DFT results

HfVF₆ (space group R-3) | r2SCAN+U | density 4.42 g/cm³ | energy above competing phases -1 meV/atom
Nb₃Ir (space group Pm-3n) | DFT (PBEsol) (remark: without LO-TO splitting) | top optical phonon 295 cm-1
La₂SnTe₃ (space group P2₁/m) | HSEsol | density 7.02 g/cm³ | energy above competing phases 44 meV/atom
SrPoO3 (space group Pnma) | r2SCAN meta-GGA | calculated least direct gap 0.82 eV
PON (space group P-1) | r2SCAN+rVV10 | volume 14.7 Å³/atom
BeCdNCl (space group P3m1), pressure: 10 GPa | WC | calculated smallest direct gap 0.657 eV
LiI (space group Fm-3m) | r2SCAN meta-GGA | lattice constant a 5.995 Å | density 4.127 g/cm³ | mean distance to the nearest neighbour 2.997 Å | mean distance from I to its 6 nearest neighbours 2.997 Å; vs measured: a = 6 Å (rock salt, X-ray diffraction), density 4.061 g/cm³ (single crystal, 298 K)
SrB₂O₃F₂ (space group Pmn2₁) | HSE06 hybrid DFT | calculated least direct gap 7.15 eV | density 3.64 g/cm³ | energy above competing phases 102 meV/atom
SrIr2Al4 (space group I4/mcm) | r2SCAN meta-GGA | density 7.86 g/cm³ | energy above competing phases -1 meV/atom | cohesive energy 5.14 eV/atom | states at Fermi level 0.38 per eV per atom
NaCrAs (space group P4/nmm) | r2SCAN+rVV10 | energy of formation -0.43 eV/atom
HfZrS₄ (space group P2/m), -1% (100) biaxial strain | PBE+D3(BJ) (remark: doubtful) | static permittivity 34.8
Na₂CdSe₂ (space group P3m1) | r2SCAN+rVV10 | static permittivity 11.0
LuMoO₄(OH) (space group C2/c) | r2SCAN meta-GGA | density 4.37 g/cm³ | energy above competing phases 63 meV/atom | cohesive energy 5.81 eV/atom
ZrTiN₂I₂ (space group Pmm2), two-dimensional structure, number of layers: 2 | HSE06 hybrid DFT (remark: doubtful) | surface electron affinity 4.62 eV
wurtzite InN (space group P6₃mc), pressure: 10 GPa | PBEsol+D3(BJ) | volume 14.5 Å³/atom; vs measured: InN (P63mc) at ambient pressure: volume 15.39 Å³/atom (diffraction)
Mn₂Pt₂Al (space group I4/mmm) | r2SCAN meta-GGA | density 12.00 g/cm³ | energy above competing phases 59 meV/atom | cohesive energy 5.02 eV/atom | states at Fermi level 0.32 per eV per atom